r²SCAN+rVV10 gives Ba$_{4}$TeS$_{3}$ (space group Cmmm) (at a temperature of 600 K) an a-axis lattice thermal conductivity of 1.5 W/(m·K), a phonon thermal conductivity along b of 1.2 W/(m·K) and a c-axis phonon thermal conductivity k$_{ph}$ of 1.6 W/(m·K).

r2SCAN predicts that La$_{2}$MgGa (space group Cmcm) has an elastic shear modulus of 25.6 GPa, a modulus of elasticity in tension of 65.2 GPa, a Poisson's ratio σ of 0.27, a ρ of 5.52 g/cm³, an incompressibility K of 47.6 GPa and a universal anisotropic index of 1.1.

PBEsol predicts that Hf$_{2}$TiPd$_{2}$Ni$_{2}$Sb$_{4}$ (space group Pm) has a DOS near E$_{F}$ (about ±0.4 eV) of 0.418 states/eV per atom.

r²SCAN+rVV10 predicts that BaMg2Sb2 (space group P-3m1) has a percent change in lattice parameter a per 1% change in volume of 0.33 and an axial strain ε$_{c}$ (%) at a volume strain of 1% of 0.34.

r2SCAN predicts that Au6GaGe (space group P-1) has a density of states at the Fermi energy of 0.25 per eV per atom.

HSE06 + SOC predicts that hole transport in GaAlN$_{2}$ (space group Pmc2$_{1}$) has a thermoelectric power (TEP) at 900 K with doping of 1e+18 per cubic centimetre of 794 μV/K, a thermoelectric power (TEP) at 900 K with doping of 1e+19 per cubic centimetre of 596 μV/K, a thermoelectric power (TEP) at 900 K with doping of 1e+20 per cubic centimetre of 399 μV/K and a thermoelectric power (TEP) at 900 K with doping of 1e+21 per cubic centimetre of 210 μV/K.

r²SCAN+rVV10 shifted to the HSE06 gap predicts that NaTl2PaTe4 (space group P2/m) has a theoretical offset of the absorption onset above the band gap of 0.70 eV, a direct-transition absorption onset at α = 10 × 10⁴ cm⁻¹ of 2.18 eV, a direct absorption coefficient at 589 nm of 5.8 per μm and an ideal solar cell efficiency η (thickness L = 0.5 μm, direct absorption) of 15.3 %.

DD-r²SCANH predicts that ilmenite-type zinc metastannate ((0001) in-plane biaxial strain of +3%) has a theoretical band gap of 3.84 eV. Experimentally, unstrained ZnSnO3 (R-3) has an optical gap of 3.7 eV (at an unstated temperature, by optical absorption).

r²SCAN+rVV10 predicts that Ba$_{3}$PdO$_{4}$ (space group I4/mmm) has an average volume per atom of 17.8 Å^3/atom.

HSE06 gives TiNb4 (space group R-3m) a heat of formation of 0.04 eV atom⁻¹.

HSE06 + SOC gives free carriers (electrons) in KCaBe$_{2}$(BO$_{3}$)$_{2}$F (space group P$\bar{3}$1c) a maximum PF/τ at 300 K of 3.2 ×10¹⁰ W/(m K² s).

r2SCAN gives IrPt$_{2}$Sb$_{6}$ (space group P$\bar{3}$1m) an average interband ε₂ between 800 and 2500 nm of 16.

vdW-DF3-opt2 gives RbIrTe$_{2}$ (space group P6$_{3}$/mmc) a frequency of the lowest Γ-point optical mode (negative values denote imaginary frequencies) of 25.51 cm^-1.

r2SCAN predicts that CsRu(PO4)2 (space group P-3) has a T$_{CW}$ of -198 K.

r²SCAN with HSE06 band edges gives a substitutional dysprosium impurity at the platinum site in Mg$_{2}$Pt$_{3}$O$_{8}$ (space group C2/m) (4h site at (0, 0.25, 0.5)) (remark: further charges may be stable; 4f levels left out) an acceptor level (−1/0) above E$_{v}$ of 0.57 eV and an acceptor level (−1/0) below E$_{c}$ of 2.47 eV.

HSE06 gives the Pb$_{3}$CdS$_{2}$Se$_{2}$(10$\bar{1}$0) surface (space group R$\bar{3}$m) (d$_{slab}$ = 3.6 Å) a surface energy per unit area of 0.35 J/m^2.